Calculated properties

Calculations on Ba2PtZrO6 (space group Fm-3m) with DFT-r2SCAN yield a highest polar longitudinal optical phonon frequency of 719 cm-1.
With HSE06 + SOC, we obtain for electrons in the conduction band of tetragonal Zn<sub>2</sub>SiO<sub>4</sub> (space group I-42m, tetragonal) a maximum S²σ/τ at 300 K of 2.6 ×10¹⁰ W/(m K² s), a maximum S²σ/τ at 600 K of 7.1 ×10¹⁰ W/(m K² s) and a maximum S²σ/τ at 900 K of 13 ×10¹⁰ W/(m K² s).
With DFT-r2SCAN, we obtain for orthorhombic SnTiPt<sub>2</sub> (space group Cmcm, orthorhombic) an interband ε<sub>2</sub> at 0.5 eV of 37, an interband ε<sub>2</sub> at 0.75 eV of 31, an interband ε<sub>2</sub> at 1 eV of 38, an interband ε<sub>2</sub> at 1.25 eV of 33, an interband ε<sub>2</sub> at 1.5 eV of 29 and an interband ε<sub>2</sub> at 2 eV of 23.
Calculations on hexagonal W<sub>3</sub>VSe<sub>8</sub> (space group P-6m2, hexagonal) with r²SCAN+rVV10 yield a vanadium site moment of 1.02 μ_B.
Calculations on Fm-3m Ag(111) on I41md NbAs(001) with r²SCAN+rVV10 yield a shortest distance across the interface of 2.77 Å.
Calculations on monoclinic ZnSbN (space group Cm, monoclinic) with r²SCAN+rVV10 yield a partial DOS of Zn 3d states at E<sub>F</sub> per eV and Zn atom of 0.011, a partial DOS of Sb 5s states at E<sub>F</sub> per eV and Sb atom of 0.017, a partial DOS of Sb 5p states at E<sub>F</sub> per eV and Sb atom of 0.42 and a partial DOS of N 2p states at E<sub>F</sub> per eV and N atom of 0.001.
With DFT-PBEsol, we obtain for cubic ZrBaO<sub>3</sub> a static ε<sub>r</sub> of 72. As measured, it has a static permittivity of 36 (cubic perovskite, ceramic, 300 K, dielectric spectroscopy).
With DFT-r2SCAN, we obtain for L21 MnFe<sub>2</sub>Si an in-plane strain for the best match to the Si(111) substrate without symmetry breaking of 2.2 %, a smallest commensurate supercell area on Si(111) with at most 2% strain of 167 Å², a misfit strain for the best simple symmetry-preserving match to Si(111) of 2.2 % and an ε<sub>misfit</sub> on Si(111) (best simple lattice match) of 2.2 %.
Calculations on BaSrSn2Se4 (space group P2/m) with r²SCAN+rVV10 yield a hole effective mass at 8° from the c* axis of 0.40 m_e, an effective hole mass along a direction 8° from the a axis of 0.52 m_e and a hole mass along the b-axis of 0.64 m_e.
With r²SCAN+U, we obtain for trigonal FeTlTeO<sub>6</sub> (space group P-31c, trigonal) an energy above the convex hull of 13 meV/atom, a mass density of 7.30 g/cm^3 and an E<sub>form</sub> (SOC) of -1.242 eV/atom.
With PBEsol+DMFT, we obtain for tetragonal MnPdLaGe<sub>2</sub> (space group I-4m2, tetragonal) (under 20 GPa pressure) a largest long-lived d-shell local moment in the paramagnetic state of 2.729 μ_B and a maximum equal-time d-shell moment of 3.087 μ_B.
With r²SCAN with HSE06 band edges, we obtain for Sb on the Ge site in tetragonal AlCuGeS<sub>4</sub> (space group I-4, tetragonal) a 300 K emission peak width (FWHM) for capture of a CBM electron by the +1 charge state of 0.40 eV.
With r²SCAN+rVV10, we obtain for RbY6C2Br12 (space group P-1) an average atomic basin volume of rubidium from Bader analysis of 31.9 Å³, an average atomic basin volume of yttrium from Bader analysis of 15.2 Å³, an average atomic basin volume of carbon from Bader analysis of 15.3 Å³ and an average atomic basin volume of bromine from Bader analysis of 38.0 Å³.
Calculations on tetragonal SnMg<sub>2</sub>YN (space group P4/mmm, tetragonal) with DFT-r2SCAN yield a calculated band-gap energy of 0.0 eV.
With r²SCAN+U, we obtain for monoclinic Ga<sub>2</sub>Mn<sub>3</sub>O<sub>8</sub> (space group C2/m, monoclinic) (temperature: 300 K) a median v<sub>g</sub> (heat carriers, lowest-κ direction) of 2.4 km s⁻¹ and a median lifetime of phonons carrying heat along the worst-conducting direction of 14 ps.
With DFT-HSE06, we obtain for Mn2Fe3Ti(PO4)6 (space group P1) a largest magnitude of the magnetisation integrated over one Mn-centred atomic sphere of 4.29 μ_B, a largest magnitude of the magnetisation integrated over one Fe-centred atomic sphere of 4.02 μ_B and a largest magnitude of the magnetisation integrated over one O-centred atomic sphere of 0.10 μ_B.